Computed values

Compound & Symmetry & Case & Method & Remark & Computed band gap E$_g$ [eV] & experiment \\
\hline
PbHf(BO3)2 & P21 & - & DFT-r2SCAN & - & 4.6 & - \\
CdI2-type H$_2$O$_2$Zn & - & - & GW (G0W0@PBE) & - & 4.7 & - \\
GeO$_6$PbSi & P2, no. 3 & - & r2SCAN0 & - & 4.1 & - \\
O$_8$RbS$_2$Sc & C2/m, no. 12 & - & an optimally tuned hybrid with spin-orbit coupling & - & 9.2 & - \\
anhydrite (calcium sulfate) & - & - & GW (G0W0@r2SCAN) & - & 9.7 & - \\
Ag$_3$IS$_3$Te & R3m, no. 160 & - & DFT-HSE06 & - & 1.9 & - \\
1T-hafnium diselenide & - & - & DFT-HSE06 & doubtful: the step to a band edge, which was taken from another method's bands, may not hold here & 1.0 & band gap 1.13 eV (1T octahedral layered) \\
SrHfS3 & Pnma & - & DD-r2SCANH with spin-orbit coupling & - & 1.8 & - \\
InO$_6$Sr$_2$Ta & R32, no. 155 & - & DFT-r2SCAN & - & 3.5 & InO6Sr2Ta (P21/c): band gap 3.84 eV (powder, diffuse reflectance) \\
NaBr & Cmcm & - & HSE06@PBE & - & 4.8 & NaBr (Fm-3m): band gap 7.1 eV \\
zinc blende silicon carbide & - & uniaxial [001] strain of +2%, laterally clamped & GW (G0W0@PBE) & - & 2.1 & unstrained SiC (3C, F-43m): band gap 2.3 eV (indirect) \\
UO$_3$ (uranium trioxide) & Cmcm, no. 63 & - & r2SCAN+rVV10 & - & 2.0 & UO3 (phase not stated): band gap 2.3 eV \\
Sn2P2O7 & I41md & - & DFT-r2SCAN & - & 4.5 & - \\
BaGaGeH & P3m1, no. 156 & - & DD-r2SCANH with spin-orbit coupling & - & 0.8 & - \\
KSe$_2$Y & R$\bar{3}$m, no. 166 & - & DFT-HSE06 & - & 2.8 & - \\
LiBO$_2$ (lithium metaborate) & Pca2$_1$, no. 29 & - & an optimally tuned hybrid & - & 11.9 & LiBO2 (P21/c): optical gap 7.56 eV (vacuum-UV transmission cutoff) \\